Crystal	Space group	Functional	R2SCAN gap with the coupling [eV]	expt.
AgNa2PSe4	I-4	r²SCAN with spin–orbit coupling	1.28	-
AcCs3Sb2O8	P-3m1	r²SCAN with spin–orbit coupling	3.47	-
BiGaTeO6	P312	r²SCAN with spin–orbit coupling	2.31	band gap 3.49 eV (298 K, UV-vis diffuse reflectance)
GaZn2AgSe4	I-42m	r²SCAN with spin–orbit coupling	1.19	-